Computed values

Compound	Space group	System	Theory	Result	lab value
Ba4ZnO	Cmcm	-	r2SCAN	O quadrupolar coupling constant CQ (absolute value) 0.243 MHz; highest NQR transition frequency for O 0.067 MHz	-
tetragonal Th3AlC3	P4/mmm, no. 123	-	r2SCAN	nearest-neighbour Al–C distance 2.05 Å; nearest-neighbour Th–C distance 2.53 Å	-
CuS2O6F2	P-1	-	r²SCAN+rVV10	layer thickness between outermost atomic planes 6.23 Å; d_interlayer (bulk) 6.74 Å; closest interlayer contact distance 2.81 Å	-
monoclinic La2Ni6ZnGe	C2/m, no. 12	-	r2SCAN	nearest-neighbour Ni–Ge distance 2.34 Å; dNN(Ni–Ni) 2.36 Å; nearest-neighbour Ni–Zn distance 2.41 Å; nearest-neighbour La–Ni distance 3.02 Å	-
MgO	Pm-3m	at 12 GPa	PBEsol	volume per atom 9 Å^3/atom	MgO (Fm-3m) at ambient pressure: volume 9.33 Å³/atom (298 K, diffraction)
triclinic PuVF6	P-1, no. 2	-	r²SCAN+U	magnetization M 0.9 μB per atom	-
Zn(CrxFe1−x)2O4 (x = 0.25)	Fd-3m, no. 227	randomly substituted solid solution	r²SCAN+U	mean abs. μ_spin in Fe spheres 4.01 Bohr magnetons; mean abs. μ_spin in Cr spheres 2.44 Bohr magnetons; mean abs. μ_spin in O spheres 0.15 Bohr magnetons	-
hexagonal lanthanum aluminum germanide (LaAlGe)	P-6m2, no. 187	-	r2SCAN	DOS at EF 0.20 per eV per atom	-